## Sr3Rh8B6 (space group Fmmm)
DFT-r2SCAN results
volume: 14.0 Å³/atom
experimental value: volume = 13.92 Å³/atom (diffraction)

## Sb4O7 (space group P-1)
MACE-MPA-0+D3(BJ) (machine-learned potential) results
volume: 14.8 Å³/atom

## TaCu2 (space group No. 194)
optPBE-vdW results
volume: 14.4 Å³/atom

## NaBeP (space group No. 187)
DFT-HSE06 results
volume: 17.3 Å³/atom

## Zr5In3 (space group No. 65)
HSE12s results
volume: 22.3 Å³/atom

## hexagonal Laves phase TmOs2
DFT-r2SCAN results
volume: 17.4 Å³/atom

## La4As2SSe2 (space group C2/m), +2% uniaxial strain along [010]
DFT-PBEsol results
volume: 27.4 Å³/atom

## MnZn2Al (space group P4/mmm)
DFT-r2SCAN results
volume: 13.8 Å³/atom

## Sc5MgAl3 (space group No. 193)
DFT-r2SCAN results
volume: 21.0 Å³/atom

## Eu2Y2Se5 (space group No. 12)
DFT-r2SCAN results
volume: 29.6 Å³/atom

## PdInSn (space group No. 131)
DFT-HSE06 results
volume: 22.2 Å³/atom

## Pd7In (space group I4/mmm), -4.5% uniaxial strain along [001]
DFT-r2SCAN results
volume: 15.4 Å³/atom

## ScMg2HfPd4 (space group No. 166)
DFT-r2SCAN results
volume: 16.9 Å³/atom

## Gd6PoO12 (space group No. 148)
DFT-r2SCAN results
volume: 14.6 Å³/atom

## Yb2CdS4 thiospinel
DFT-PBE results
volume: 25.1 Å³/atom
experimental value: volume = 24.24 Å³/atom (diffraction)

## BaPt4Zn6 (space group No. 187)
DFT-r2SCAN results
volume: 17.5 Å³/atom